Calculated properties

formula, symmetry, case, expt., functional, remark, mean atomic volume [Å3/atom]
rhombohedral ordered In0.6Al0.4As, "R3m, rhombohedral", +4.5% uniaxial strain along [0001], -, MACE-MPA-0 (machine-learned potential), -, 28
rhombohedral COTe, "R3m, rhombohedral", -, -, r2SCAN+D3(BJ), doubtful: two programs disagree under rev-vdW-DF2, 27
trigonal Al3CO2, "P3, trigonal", no spin, -, r2SCAN+rVV10, -, 10
In2Si2O7, C2/m, -, "volume 11.89 Å³/atom (300 K, diffraction)", r2SCAN+rVV10, -, 12
tetragonal Ti2CrNiIr2Ga2, "P-4m2, tetragonal", -, -, DFT (r2SCAN), -, 14
rhombohedral ordered AlP0.5Sb0.5, "R3m, rhombohedral", -1.2% biaxial strain in the (0001) plane, -, DFT (PBEsol), -, 24
V4O3F9, P1, -, -, r2SCAN+U, -, 13
tetragonal ordered Ge0.5Si0.5O2, "I4_1md, tetragonal", -2% uniaxial strain along [110], -, PET-OMat-S+D3(BJ) (machine-learned potential), -, 9
tetragonal Ta4N5, "I4/m, tetragonal", -, -, DFT-LDA, -, 11
tetragonal RhPtAl2, "P4/mmm, tetragonal", -, -, PET-OMat-S (machine-learned potential), -, 14
cubic ScNi4Ga, "F-43m, cubic", -, -, N12, -, 12
tetragonal MgNiIn4, "I4/mcm, tetragonal", -, -, DFT (r2SCAN), -, 21
tetragonal BaFe2AmO5, "P4/mmm, tetragonal", -, -, r2SCAN+U, -, 13
tetragonal HfRh4Zn2Si, "P4/mmm, tetragonal", -, -, DFT-LDA, -, 13
rock-salt lead polonide, -, -, volume 35.77 Å³/atom (diffraction), HSE06+D3, -, 34
tetragonal Rh3Pt, "I4/mmm, tetragonal", -, -, r2SCAN+D3(BJ)-ATM, -, 14